{"formula": "CsI6NaSn", "sg": "No. 149", "xc": "r²SCAN+rVV10", "d_NN(Sn–I) [Å]": 2.88, "d_NN(Na–I) [Å]": 3.13, "d_NN(Cs–I) [Å]": 3.77}
{"formula": "Au8Ga2In3", "sg": "No. 12", "xc": "DFT-r2SCAN", "Au 5d partial density of states at the Fermi level per eV per Au atom": 0.084, "In 5s partial density of states at the Fermi level per eV per In atom": 0.14, "In 5p partial density of states at the Fermi level per eV per In atom": 0.32, "Ga 4s partial density of states at the Fermi level per eV per Ga atom": 0.12, "Ga 4p partial density of states at the Fermi level per eV per Ga atom": 0.35}
{"formula": "CaFe2O4-type NaO4Ti2", "xc": "r²SCAN+U", "reflectance trough wavelength [nm]": 630, "reflectance at the dip minimum [%]": 11}
{"formula": "C2O4Sn", "sg": "No. 15", "case": "point defect B_C, 1/12 substitution", "xc": "N12", "remark": "doubtful: it includes the strain energy of another functional's geometry", "substitution energy E_sub [eV]": -0.58}
{"formula": "PtSb3Zr5", "sg": "No. 193", "xc": "DFT-r2SCAN", "reflectance at a wavelength of 450 nm [%]": 42, "reflectance at a wavelength of 550 nm [%]": 50, "reflectance at a wavelength of 633 nm [%]": 54, "reflectance at a wavelength of 650 nm [%]": 55}
{"formula": "HfNi2P2Y", "sg": "No. 194", "xc": "DFT-r2SCAN", "ε_2 at 0.5 eV excluding the intraband (Drude) term": 24, "ε_2 at 0.75 eV excluding the intraband (Drude) term": 18, "ε_2 at 1 eV excluding the intraband (Drude) term": 14, "ε_2 at 1.25 eV excluding the intraband (Drude) term": 14, "ε_2 at 1.5 eV excluding the intraband (Drude) term": 18, "ε_2 at 2 eV excluding the intraband (Drude) term": 11}
{"formula": "In3Rh2", "sg": "No. 164", "xc": "DFT-r2SCAN", "G-modulus [GPa]": 47.0, "Young's modulus E [GPa]": 126, "Poisson's ratio ν": 0.34, "volumetric mass density [g/cm3]": 9.54, "bulk modulus B [GPa]": 129, "Ranganathan–Ostoja-Starzewski anisotropy index": 0.28}
{"formula": "Mn2O8PaY", "sg": "No. 5", "xc": "r²SCAN+U", "Curie point [K]": 18, "mean-field estimate of the ordering temperature [K]": 29, "Weiss temperature [K]": 29, "energy width of the spin-wave spectrum [meV]": 10, "D_sw [meV Å²]": 12, "micromagnetic exchange constant [pJ/m]": 0.20}
{"formula": "HfTi3", "sg": "Pmmn", "xc": "DFT-r2SCAN", "hafnium electric field gradient (V_zz) [×10²¹ V/m²]": 10.7, "asymmetry parameter of the electric field gradient at Hf": 0.07, "magnitude of the Hf quadrupole coupling constant [MHz]": 869, "highest nuclear quadrupole resonance frequency of hafnium [MHz]": 186}
{"formula": "Ti3O3N2", "sg": "Cmc21", "case": "at 600 K", "xc": "DFT-r2SCAN", "3rd-order/2nd-order force ratio in percent for thermal displacements with classical statistics": 19, "percentage contribution of four-phonon processes to the scattering of heat-carrying phonons": 14, "off-diagonal contribution to lattice thermal conductivity in percent": 25}
{"formula": "hashemite (BaCrO4)", "xc": "r²SCANh", "lattice parameter a [Å]": 9.081, "unit-cell parameter b [Å]": 5.528, "lattice parameter c [Å]": 7.323, "expt.": "a = 9.117, b = 5.526, c = 7.335 Å (powder X-ray diffraction at ambient conditions, on the paper's own axes)"}
{"formula": "BiPbTe4", "sg": "No. 164", "xc": "DFT-r2SCAN", "average volume per atom [Å³/atom]": 35.4}
{"formula": "MgP2O6", "sg": "C2/c", "case": "holes", "xc": "r²SCAN + spin-orbit coupling", "max. power factor/τ (T = 300 K) [×10¹⁰ W/(m K² s)]": 10, "max. power factor/τ (T = 600 K) [×10¹⁰ W/(m K² s)]": 11, "max. power factor/τ (T = 900 K) [×10¹⁰ W/(m K² s)]": 9.8}
{"formula": "LiAlSi2O6", "sg": "C2/c", "xc": "DFT-HSE06", "theoretical minimum direct band gap [eV]": 7.64}
{"formula": "O9Sr4Ta2", "sg": "No. 60", "xc": "r²SCAN shifted to the HSE06 gap", "refractive index in the long-wavelength limit": 1.88, "electronic contribution to the dielectric constant": 3.53, "index of refraction at 589 nm": 1.91, "double refraction at long wavelengths": 0.074, "optical anisotropy Δn (589 nm)": 0.079, "V-number": 42}
{"formula": "FeZn6", "sg": "No. 225", "case": "biaxially strained by +2% in the (111) plane", "xc": "DFT-PBEsol", "magnetic moment [μB per atom]": 0.16}
{"formula": "Ca4Co3Ir3Pb2", "sg": "No. 166", "case": "SL with (m, n) = (2, 2)", "xc": "DFT-PBEsol", "E_form [eV/atom]": -0.06}
{"formula": "Ni5Sc4Sr", "sg": "No. 123", "case": "(110) surface plane, thickness t = 9.0 Å", "xc": "HSE12", "E_vac − E_F [eV]": 3.05}
{"formula": "glassy (GeO2)0.73(SiO2)0.11(ZnO)0.1(TiO2)0.06", "xc": "r²SCAN+rVV10", "remark": "a learned potential made the glass; this method failed its lab check; its conductivities tend to be low", "κ_AF at 100 K [W/m-K]": 0.386, "κ_AF at 150 K [W/m-K]": 0.485, "κ_AF at 200 K [W/m-K]": 0.545, "κ_AF at 250 K [W/m-K]": 0.585, "κ_AF at 400 K [W/m-K]": 0.654, "κ_AF at 500 K [W/m-K]": 0.678}
{"formula": "SSe4Sn5", "sg": "No. 139", "xc": "r²SCAN+rVV10", "theoretical band gap [eV]": 0.00}
{"formula": "CdHgSe2", "sg": "No. 166", "xc": "HSE12s+SOC", "average volume per atom [Å³/atom]": 23.2}
{"formula": "rutile TiO2", "sg": "P42/mnm", "case": "Al on Ti's site next to F on O's site", "xc": "DFT-r2SCAN", "remark": "sensitive to the host's soft mode", "binding energy of the complex for Al_Ti⁻¹ + F_O⁺¹ -> (Al_Ti-F_O)⁰ (isolated defects minus complex) [eV]": 0.11}
{"formula": "zuktamrurite (FeP2)", "case": "absolute temperature 600 K", "xc": "DFT-r2SCAN", "κ_L along a in a single 100 nm grain [W/m-K]": 23, "phonon thermal conductivity in the b direction inside one 100 nm grain [W/m-K]": 25, "κ_L along c in a single 100 nm grain [W/m-K]": 29}
{"formula": "Al4Fe2Sc", "sg": "No. 139", "xc": "DFT-r2SCAN", "N(E) within ~0.4 eV of E_F [states/eV per atom]": 0.511, "spin polarisation in the vicinity of the Fermi level [%]": -14.74, "maximum local spin moment [μB]": 2.296}
{"formula": "C14 Laves phase DyMg2", "sg": "No. 194", "xc": "DFT-r2SCAN", "real part of the dielectric constant at a wavelength of 633 nm": -3.8, "Im(ε) at 633 nm": 9.9}
{"formula": "CaNi2Zn5", "sg": "No. 71", "xc": "DFT-r2SCAN", "mean Bader charge on calcium atoms [e]": 1.40, "mean Bader charge on nickel atoms [e]": -0.67, "mean Bader charge on zinc atoms [e]": -0.01}
{"formula": "Ta3W5", "sg": "No. 123", "xc": "DFT-r2SCAN", "real part of the dielectric constant at a wavelength of 633 nm": -0.57, "Im(ε) at 633 nm": 24}
{"formula": "PdGa5/GaAs (110) Schottky junction", "xc": "DFT-r2SCAN", "interface energy per unit area [J/m2]": 0.62}
{"formula": "ClNdTe", "sg": "No. 129", "xc": "r²SCAN+rVV10", "rms displacement of Nd along c at 298 K [Å]": 0.086, "root-mean-square displacement of neodymium perpendicular to the c axis at 298 K [Å]": 0.088, "rms displacement of Te along c at 298 K [Å]": 0.084, "root-mean-square displacement of tellurium perpendicular to the c axis at 298 K [Å]": 0.091, "rms displacement of Cl along c at 298 K [Å]": 0.098, "root-mean-square displacement of chlorine perpendicular to the c axis at 298 K [Å]": 0.094}
{"formula": "CoFe2Pt2", "sg": "No. 107", "xc": "mBEEF", "remark": "doubtful: it includes the strain energy of another functional's geometry", "E_form [eV/atom]": -0.32}
{"formula": "Al2CS", "sg": "No. 115", "case": "point defect N_S", "xc": "r²SCAN with HSE06 band edges", "remark": "further charges may be stable", "E(0/−1) - E_VBM [eV]": 0.36, "E_CBM - E(0/−1) [eV]": 0.83}
{"formula": "MgNi4Si2", "sg": "I4/mcm", "xc": "DFT-r2SCAN", "magnitude of the Ni quadrupole coupling constant [MHz]": 16.8, "highest nuclear quadrupole resonance frequency of nickel [MHz]": 8.66, "silicon electric field gradient (V_zz) [×10²¹ V/m²]": 2.93, "asymmetry parameter of the electric field gradient at Si": 0.06}